Simulation summary

Nb4BBi2 (space group I4/m) by r²SCAN → interband ε2 (0.5 eV) 57, interband ε2 (0.75 eV) 44, interband ε2 (1 eV) 30, interband ε2 (1.25 eV) 26, interband ε2 (1.5 eV) 24, interband ε2 (2 eV) 28
NbFePd14 (space group P4/mmm) by r²SCAN → electrons per atom (filled shells, Nb 4d) 3.8, band centre from the Fermi level (filled shells, Nb 4d) -3.41 eV, electrons per atom (filled shells, Fe 3d) 6.3, band centre from the Fermi level (filled shells, Fe 3d) -4.09 eV, electrons per atom (filled shells, Pd 4d) 9.3, band centre from the Fermi level (filled shells, Pd 4d) -2.75 eV
ScPt2Sn2 (space group P2_1/m) by r²SCAN → volume 21 Å³/atom
3R-NbS2 (space group R3m) by r²SCAN+D3(BJ) → lowest optical phonon at the zone centre (negative if imaginary) 219.6 cm⁻¹
YMg2In3 (space group Pmmm), (103) face by GGA-PBEsol → work function 3.8 eV
Ag2Zn2Cl7 (space group C2/m) by r²SCAN+rVV10 → magnetic moment 0.0 μB/atom
AgCuGa2O4 (space group P-6m2), O self-interstitial by HSE → transition level above valence band (+1/0) 0.81 eV, transition level below conduction band (+1/0) 0.84 eV
a-SiO2/largely crystalline HfO2 with a dipole layer of mixed oxide, 75% Ho plus 25% Ce by r²SCAN with HSE06's opening (remark: a learned potential made the glass; 4f levels left out) → computed slab gap 2.946 eV
CuPt-ordered GaAlAs2 (space group R3m) by r²SCAN → refractive indices for light polarised (across c) 3.137, refractive indices for light polarised (along c) 3.114
NiPd3Pt2 (space group P4/mmm), (100) face by r²SCAN → surface energy 2.0 J/m2
VWCr14 (space group Cmmm) by r²SCAN → site moments (V) -1.67 μB, site moments (W) -0.79 μB
MgTa2Ti (space group P4/mmm) by r²SCAN-L → volume 18 Å³/atom
A15 V3Ir (space group Pm-3n), -2.4% biaxial strain in the (110) plane by r²SCAN → volume 13 Å³/atom [experimental value: unstrained V3Ir (Pm-3n): volume 13.70 Å³/atom (diffraction)]
RbFeBr4 (space group P2_1/m) by r²SCAN+U+rVV10 → energy above hull 24 meV/atom, density 3.45 g/cm³
Y4Co2Ni6SiGe7 (space group I-42m) by PET-OMat-S (machine-learned potential) → volume 16 Å³/atom
YAg2Zn2 (space group I4/mmm), -2.4% biaxial strain in the (110) plane by r²SCAN → lowest optical phonon at the zone centre (negative if imaginary) 93.08 cm⁻¹